First-principles data

* Ca2 F2 Se1 (space group P-3m1): HSE06 hybrid DFT calculated electronic band gap 3.8 eV
* Ag1 Sb1 Se1 (space group Pnma): B1WC (remark: doubtful: the gap is so narrow that the bands may be crossed or inverted) calculated electronic band gap 0.1 eV
* K2 Si1 Te4 Zn1 (space group I-42m): HSE06 hybrid DFT calculated electronic band gap 1.6 eV
* Ir8 Nb1 (space group I4/mmm), (110) face, 5.8 Å thin film: HSE06 hybrid DFT calculated electronic band gap 0.0 eV
* Ge4 S3 Sn1 Te2 (space group I4mm): r2SCAN meta-GGA calculated electronic band gap 0.2 eV
* Cu1 P1 Se2 Si1 Zn1 (space group I-42d): r²SCAN+rVV10 calculated electronic band gap 1.1 eV
* Mo2 Si8 W1 Zr1 (space group P4/mmm): rev-vdW-DF2 calculated electronic band gap 0.0 eV
* Ga3 O7 Sr1 Y1 (space group Cmm2): HSE06 hybrid DFT calculated electronic band gap 5.0 eV
* F12 Ni1 V2 (space group R-3): r²SCAN+U+rVV10 calculated electronic band gap 2.5 eV
* As4 Pd1 (space group P21/c): r2SCAN meta-GGA calculated electronic band gap 0.0 eV
* At1 O7 Sr3 (space group Cm): HSE06 hybrid DFT calculated electronic band gap 2.1 eV
* Be1 O1 (space group F-43m): HSE06 hybrid DFT calculated electronic band gap 8.7 eV [measured: Be1 O1 (wurtzite, P63mc): band gap 10.6 eV]
* α-cristobalite SiO2 (space group P41212), +2% biaxial strain in the (110) plane: DD-r²SCANH calculated electronic band gap 10.5 eV [measured: unstrained SiO2 (phase not stated): band gap 9.0 eV (indirect)]
* Ag2 Au2 In1 (space group C2/m): HSE06 hybrid DFT calculated electronic band gap 0.0 eV
* AgBiGe2O6 (space group C2/c): HSE06 hybrid DFT calculated electronic band gap 3.8 eV
* C1 Hf1 Te1 Zr1 (space group P-3m1): r2SCAN meta-GGA calculated electronic band gap 0.0 eV
* Ca1 In1 La1 Li1 (space group P4/nmm): DFT (PBEsol) calculated electronic band gap 0.0 eV
* Br6 Fr2 Rb1 Sc1 (space group Fm-3m): HSE06 hybrid DFT calculated electronic band gap 4.8 eV
* Cs2 Mg1 Se2 (space group Ibam): HSE06 hybrid DFT calculated electronic band gap 3.3 eV
* Ir1 O3 Sr2 (space group Immm), (100) face, 5.5 Å thin film: DFT (PBEsol) calculated electronic band gap 0.0 eV
* RbLiSO3·2H2O (space group Cm): HSE06 hybrid DFT calculated electronic band gap 6.2 eV
* Ta2GaB (space group R3m): r2SCAN meta-GGA calculated electronic band gap 0.0 eV
* Li2 Sc2 Se6 Zr1 (space group C2/m): HSE06 hybrid DFT calculated electronic band gap 1.6 eV
* Co1 In6 (space group P4/mmm): HISS calculated electronic band gap 0.0 eV